For francium (Fr), the first ionization energy is 393 kJ/mol. Radium (Ra)'s first ionization energy is 509 kJ/mol. The first ionization energy of actinium (Ac) is 519 kJ/mol. For thorium (Th), the first ionization energy is 609 kJ/mol. The element uranium (U) has a first ionization energy of 598 kJ/mol. Tables give the first ionization energy of neptunium (Np) as 605 kJ/mol. Tables give the first ionization energy of plutonium (Pu) as 581 kJ/mol. Tables give the first ionization energy of americium (Am) as 576 kJ/mol. Cm has a first ionization energy of 578 kJ/mol. Bk has a first ionization energy of 598 kJ/mol.